crystal; symmetry; case; theory; remark; result; experiment
Rb2SrV4O12; P4/nbm; -; r2SCAN; -; "wavenumber ν̃ of the most intense IR line 838 cm⁻¹; IIR of the strongest band 8696 km/mol; summed IR intensity ΣI_IR 14262 km/mol; highest polar LO phonon frequency 1026 cm⁻¹"; -
K6Fe2O5; Cm; -; r2SCAN+U; -; "me* along b 0.62 m_e; conduction-band effective mass along the [101] axis 0.66 m_e; electron effective mass along a direction 3° from [10−1] 0.96 m_e"; -
RhH2F6; C2/c; -; r2SCAN+rVV10; -; μ0M 0.12 T; -
NH4SbO2; P2_1/c; -; r2SCAN+rVV10; -; "dNN(N–H) 1.03 Å; dNN(H–O) 1.68 Å; dNN(Sb–O) 1.92 Å"; -
Ni(001) on a MgO(001) (rock salt structure) substrate; -; -; r2SCAN+rVV10; this method failed a lab check: a work of adhesion's change between two substrates; "ideal work of separation 1.06 J/m^2; work of adhesion Wad (at most 2γ_metal) 1.06 J/m^2; Young contact angle θY 130 deg"; Ni on MgO: work of adhesion = 0.788 J/m² (liquid metal, sessile drop)
lithium triniobate; P2_1/c; -; HSE06; -; "computed smallest direct band-gap energy Eg,dir 4.69 eV; computed band gap with SOC 4.64 eV"; band gap = 3.89 eV (powder, optical absorption edge), band gap = 3.76 eV (powder, diffuse reflectance)
ScRhCu2; P4/mmm; -; r2SCAN; -; "calculated density 8.184 g/cm³; average nearest-neighbor distance ⟨dNN⟩ 2.625 Å; lattice constant a 3.712 Å; cell parameter along the c axis 4.049 Å; mean distance between the copper site and the 12 closest atoms 2.706 Å"; -
SrCuTexS1−xF (x = 0.733); P4/nmm; random-alloy phase; HSE06; -; computed band gap 2.54 eV; -
Ir2Zn3; C2/m; -; r2SCAN; -; "orbital-resolved DOS at EF for Ir 5d (eV⁻¹ per Ir atom) 0.64; orbital-resolved DOS at EF for Zn 3d (eV⁻¹ per Zn atom) 0.014"; -
Bi2MgO4; C2/m; -; r2SCAN; -; "modulus of rigidity (G) 35 GPa; Young's modulus 87 GPa"; -
Al2CS; P-4m2; Fe on Al's site; r2SCAN with HSE06 band edges; -; "transition level ε(2+/+) measured from the VBM 0.14 eV; transition level ε(2+/+) measured down from the CBM 1.04 eV; transition level ε(+/0) measured from the VBM 0.79 eV; transition level ε(+/0) measured down from the CBM 0.39 eV"; -
Ag2ZnSiTe4; I-4; V(Si), at the defect's most favorable μ limit; r2SCAN+rVV10 with HSE06 band edges; further charges may be stable; "E_f(q = +2, EF = E_VBM) 1.79 eV; E_f(q = +1, EF = E_VBM) 2.18 eV; E_f(q = 0, EF = E_VBM) 2.37 eV; E_f(q = -2, EF = E_VBM) 3.38 eV; E_f(q = -3, EF = E_VBM) 4.57 eV; E_f(q = -4, EF = E_VBM) 6.18 eV"; -
Ti2Ni; I4/mcm; -; r2SCAN; -; "Re εr at 633 nm wavelength -0.90; imaginary permittivity ε″ at 633 nm 21"; -
Pb2SnAt6; C2/m; -; r2SCAN+rVV10; -; "5p-projected electron count per Sn site in the occupied bands 1.8; normalized first moment of the occupied Sn 5p projected density of states about the VBM -3.01 eV; 6p-projected electron count per At site in the occupied bands 5.2; normalized first moment of the occupied At 6p projected density of states about the VBM -1.95 eV"; -
Cr4B; Cmcm; -; r2SCAN; -; "calculated density 6.63 g/cm³; formation energy with respect to competing phases 41 meV per atom; cohesive energy 4.16 eV atom⁻¹; total DOS at the Fermi energy 0.34 per eV per atom"; Cr4B (Fddd): density = 6.28 g/cm³ (theoretical density)
Li2SiSSe2; Cmc2_1; -; optB88-vdW; -; enthalpy of formation -1.00 eV atom⁻¹; -